{"compound": "cubic Cr3Rh2N", "space_group": "No. 213", "method": "DFT-r2SCAN", "K_0 [GPa]": 173}
{"compound": "orthorhombic BaLu2MnO5", "space_group": "No. 62", "method": "r2SCAN+U", "K_0 [GPa]": 139}
{"compound": "orthorhombic ScGe3", "space_group": "No. 63", "method": "DFT-r2SCAN", "K_0 [GPa]": 86}
{"compound": "tetragonal Mg3Zr2Ru", "space_group": "No. 123", "method": "PET-OMat-S (machine-learned potential)", "K_0 [GPa]": 67}
{"compound": "tetragonal Mn5Sn7", "space_group": "No. 107", "method": "DFT-r2SCAN", "K_0 [GPa]": 54}
{"compound": "AgAu4Sn", "space_group": "C2/m", "method": "DFT-r2SCAN", "K_0 [GPa]": 121}
{"compound": "tetragonal W2S5O", "space_group": "No. 139", "method": "DFT-PBEsol", "K_0 [GPa]": 117}
{"compound": "La15GdO24", "space_group": "C2", "method": "DFT-r2SCAN", "K_0 [GPa]": 120}
{"compound": "tetragonal In3AlN4", "space_group": "No. 121", "method": "DFT-r2SCAN", "K_0 [GPa]": 156}
{"compound": "BiMgVO5", "space_group": "P21/c", "method": "DFT-r2SCAN", "K_0 [GPa]": 79}
{"compound": "tetragonal CePt3B", "space_group": "No. 99", "observed": "bulk modulus = 155 GPa (synchrotron powder XRD in a diamond anvil cell with He)", "method": "DFT-r2SCAN", "K_0 [GPa]": 177}
{"compound": "KCd4As3", "space_group": "R-3m", "method": "r2SCAN+rVV10", "K_0 [GPa]": 41}